DFT results

Crystal	Symmetry	observed	Theory	Remark	Result
C₁₀H₂₂Cl₆Ga₂Se₂	P1̄	-	r²SCAN+rVV10	-	gap slope with pressure -80.3 meV/GPa; calculated gap slope with log volume 0.87 eV; calculated least direct gap slope with log volume 0.86 eV; hydrostatic bulk modulus 10.9 GPa
Cs₃TbF₆ (cesium terbium fluoride)	Fm3̄m	-	r²SCAN	4f levels left out	gap slope with pressure 52.9 meV/GPa; calculated gap slope with log volume -1.56 eV; calculated least direct gap slope with log volume -1.66 eV; hydrostatic bulk modulus 29.5 GPa
orthorhombic NdCoO3	Pnma	bulk modulus = 165 GPa (295 K, lattice parameters under high pressure)	r²SCAN+U	4f levels left out	gap slope with pressure -0.7 meV/GPa; calculated gap slope with log volume 0.15 eV; calculated least direct gap slope with log volume 0.15 eV; hydrostatic bulk modulus 197 GPa
defect chalcopyrite HgGa2S4	I-4	bulk modulus = 48.1 GPa (defect chalcopyrite, powder, high-pressure experiment)	r²SCAN	-	gap slope with pressure 59.4 meV/GPa; calculated gap slope with log volume -2.58 eV; calculated least direct gap slope with log volume -2.58 eV; hydrostatic bulk modulus 43.4 GPa
C₇H₆N₂	P2₁	-	r²SCAN+rVV10	-	gap slope with pressure -99.7 meV/GPa; calculated gap slope with log volume 1.25 eV; calculated least direct gap slope with log volume 0.84 eV; hydrostatic bulk modulus 12.6 GPa
LaCuMg₂Se₄ (lanthanum copper magnesium selenide)	Cmcm	-	r²SCAN	-	gap slope with pressure -8.3 meV/GPa; calculated gap slope with log volume 0.56 eV; calculated least direct gap slope with log volume -0.06 eV; hydrostatic bulk modulus 66.7 GPa
TiFeRuSn intermetallic	F4̄3m	-	r²SCAN	-	gap slope with pressure 23.3 meV/GPa; calculated gap slope with log volume -4.12 eV; calculated least direct gap slope with log volume -1.76 eV; log moment slope with log volume 8.34; hydrostatic bulk modulus 177 GPa
NdN (neodymium nitride)	Fm3̄m	bulk modulus = 146 GPa (high-pressure powder X-ray diffraction)	r²SCAN	4f levels left out	gap slope with pressure -13.1 meV/GPa; calculated gap slope with log volume 1.94 eV; calculated least direct gap slope with log volume 3.14 eV; hydrostatic bulk modulus 148 GPa
TbPO₄	I4₁/amd	-	r²SCAN	4f levels left out	gap slope with pressure 31.0 meV/GPa; calculated gap slope with log volume -4.64 eV; calculated least direct gap slope with log volume -7.71 eV; hydrostatic bulk modulus 150 GPa
TiSn₂Se₆ (titanium tin selenide)	C2/m	-	r²SCAN+rVV10	-	gap slope with pressure -32.0 meV/GPa; calculated gap slope with log volume 0.82 eV; calculated least direct gap slope with log volume 3.29 eV; hydrostatic bulk modulus 25.6 GPa
CaTeO₄	Pbcn	-	r²SCAN	-	gap slope with pressure 38.8 meV/GPa; calculated gap slope with log volume -3.57 eV; calculated least direct gap slope with log volume -3.57 eV; hydrostatic bulk modulus 91.9 GPa
C18H20MnN4O6S2	P-1	-	r²SCAN+rVV10	-	gap slope with pressure 2.0 meV/GPa; calculated gap slope with log volume -0.03 eV; calculated least direct gap slope with log volume -0.24 eV; log moment slope with log volume -0.03; hydrostatic bulk modulus 16.0 GPa
SrLuCuS3	Cmcm	-	r²SCAN	-	gap slope with pressure -18.5 meV/GPa; calculated gap slope with log volume 1.16 eV; calculated least direct gap slope with log volume 0.23 eV; hydrostatic bulk modulus 62.7 GPa
KSmP₄O₁₂	C2/c	-	r²SCAN	4f levels left out	gap slope with pressure 128 meV/GPa; calculated gap slope with log volume -4.22 eV; calculated least direct gap slope with log volume -4.22 eV; hydrostatic bulk modulus 33.0 GPa
Cs₂ZrAs₂ (cesium zirconium arsenide)	Ibam	-	r²SCAN+rVV10	-	gap slope with pressure -58.2 meV/GPa; calculated gap slope with log volume 1.24 eV; calculated least direct gap slope with log volume 1.24 eV; hydrostatic bulk modulus 21.3 GPa
LaOS	Cmce	-	r²SCAN	-	gap slope with pressure 7.8 meV/GPa; calculated gap slope with log volume -0.72 eV; calculated least direct gap slope with log volume -1.18 eV; hydrostatic bulk modulus 92.5 GPa
orthorhombic Nd₂TiO₅	-	-	r²SCAN	4f levels left out	gap slope with pressure 11.3 meV/GPa; calculated gap slope with log volume -1.54 eV; calculated least direct gap slope with log volume -1.56 eV; hydrostatic bulk modulus 136 GPa
La₃CF₅	C2/c	-	r²SCAN	-	gap slope with pressure 1.8 meV/GPa; calculated gap slope with log volume -0.15 eV; calculated least direct gap slope with log volume -0.15 eV; hydrostatic bulk modulus 86.2 GPa
luzonite-type InGa₃N₄	-	-	r²SCAN	-	gap slope with pressure 30.7 meV/GPa; calculated gap slope with log volume -5.50 eV; calculated least direct gap slope with log volume -5.50 eV; hydrostatic bulk modulus 179 GPa
AuN₂Te	P1̄	-	r²SCAN+rVV10	-	gap slope with pressure 25.7 meV/GPa; calculated gap slope with log volume -0.22 eV; calculated least direct gap slope with log volume -0.30 eV; hydrostatic bulk modulus 8.8 GPa
SrAl₄O₇ (strontium aluminum oxide)	C2/c	-	r²SCAN	-	gap slope with pressure 48.7 meV/GPa; calculated gap slope with log volume -5.52 eV; calculated least direct gap slope with log volume -5.52 eV; hydrostatic bulk modulus 113 GPa
C30H34O2	P-1	-	r²SCAN+rVV10	-	gap slope with pressure -91.0 meV/GPa; calculated gap slope with log volume 1.06 eV; calculated least direct gap slope with log volume 0.70 eV; hydrostatic bulk modulus 11.6 GPa
Ba6Mg7H26	Immm	-	r²SCAN	-	gap slope with pressure 15.0 meV/GPa; calculated gap slope with log volume -0.59 eV; calculated least direct gap slope with log volume -1.65 eV; hydrostatic bulk modulus 39.1 GPa
LiFeGeO₄	Imma	-	r²SCAN+U	-	gap slope with pressure -7.2 meV/GPa; calculated gap slope with log volume 1.01 eV; calculated least direct gap slope with log volume 1.01 eV; log moment slope with log volume 0.01; hydrostatic bulk modulus 141 GPa